First-principles data

According to r²SCAN with spin–orbit coupling, electron carriers in C7H7CaNO6 [C2/c] (remark: The electrons are so heavy that they may hop rather than move in bands, which the calculation assumes) has a Seebeck coefficient S at T = 300 K and doping concentration 1e+18 cm⁻³ of -711 μV K⁻¹, a Seebeck coefficient S at T = 300 K and doping concentration 1e+19 cm⁻³ of -513 μV K⁻¹, a Seebeck coefficient S at T = 300 K and doping concentration 1e+20 cm⁻³ of -316 μV K⁻¹ and a Seebeck coefficient S at T = 300 K and doping concentration 1e+21 cm⁻³ of -133 μV K⁻¹.
At the r2SCAN meta-GGA level, BiHP4O12 [P-1] shows a modulus of elasticity in shear of 28.7 GPa, a Young's modulus of 67.9 GPa, a Poisson's ratio (μ) of 0.18, a mass density of 3.81 g/cm³, a modulus of hydrostatic compression of 30.4 GPa and a Ranganathan–Ostoja-Starzewski anisotropy index of 1.6.
At the r2SCAN meta-GGA level, SrIrO3 [R-3c] shows a calculated band gap including spin-orbit coupling of 0.00 eV. Experimentally, SrIrO3 (Pnma) has a band gap of 0 eV (a metal, no gap).
According to r2SCAN meta-GGA, Sr2NiAuAl4 [Amm2] has a cell volume per atom of 22.1 Å³ per atom.
According to optB86b-vdW, Ba2B6O9(OH)4 [P21] has a formation enthalpy of -2.39 eV/atom.
At the r2SCAN meta-GGA level, PrCuSn [P63/mmc] shows a modulus of elasticity in shear of 46.4 GPa, a Young's modulus of 115 GPa, a Poisson's ratio (μ) of 0.24, a mass density of 7.40 g/cm³, a modulus of hydrostatic compression of 71.3 GPa and a Ranganathan–Ostoja-Starzewski anisotropy index of 0.36.
At the HSE06 hybrid DFT level, Si2HI [P21] shows a calculated monolayer band gap of 1.99 eV.
According to r2SCAN meta-GGA, ScHfIr4Si2 [Amm2] has an average interband ε₂ between 800 and 2500 nm of 36.